Q: What does DFT-r2SCAN give for Al2Ga4P3As3 [P-4m2] (+4.5% [100] uniaxial strain)?
A: The volume is 22.0 Å³/atom.

Q: What does DFT-r2SCAN give for LaBaNSe [Pca21]?
A: The energy of formation is -1.87 eV/atom.

Task: estimate the r2SCAN+rVV10 result for SrCeAgSe3 [Cmcm].
Answer: computed least direct gap 0.98 eV

Task: estimate the DFT-r2SCAN result for Co3Pt5 [P4/mmm].
Answer: thermal pressure at 300 K (a) 7.8 MPa/K, thermal pressure at 300 K (b) 7.8 MPa/K and thermal pressure at 300 K (c) 7.3 MPa/K

Measurements on HgPo (Fm-3m) find a volume of 30.52 Å³/atom (diffraction).
Q: What does r2SCAN+rVV10 give for HgPo [P42/mnm]?
A: The volume is 40.2 Å³/atom.

Task: estimate the DFT-r2SCAN result for InPdCa (001) [Pnma] (outermost layer Ca, subsurface Pd).
Answer: surface energy 1.04 J/m2

Q: What does r2SCAN+rVV10 give for CdSe2 [Pnnm]?
A: The net moment is 0.00 μB/atom.

Q: What does DFT-r2SCAN give for HfRu2Ge [Fm-3m]?
A: The computed band gap is 0.00 eV.

Task: estimate the DFT-r2SCAN result for SrPtP2O7 [Imma].
Answer: field gradient Vzz (Sr) -6.98 ×10²¹ V/m², field gradient's asymmetry (Sr) 0.25, quadrupole coupling size (Sr) 51.5 MHz, highest NQR line (Sr) 8.53 MHz, field gradient Vzz (P) 4.97 ×10²¹ V/m² and field gradient's asymmetry (P) 0.75

Q: What does r2SCAN+U give for CrP3O9 [C2/c]?
A: The nearest neighbours (P–O) is 1.49 Å and the nearest neighbours (Cr–O) is 1.95 Å.

Task: estimate the HSE06+D3(BJ) result for HfCuLiBr6 [R3] ([1-100], [0001] shear strain component = +0.75%).
Answer: computed band gap 3.35 eV

Q: What does DFT-r2SCAN give for the 119Sn Mössbauer spectrum of NbCoSn [F-43m]?
A: The isomer shift against CaSnO3 or SnO2 (Sn) is 1.44 mm/s and the quadrupole splitting (Sn) is 0.00 mm/s.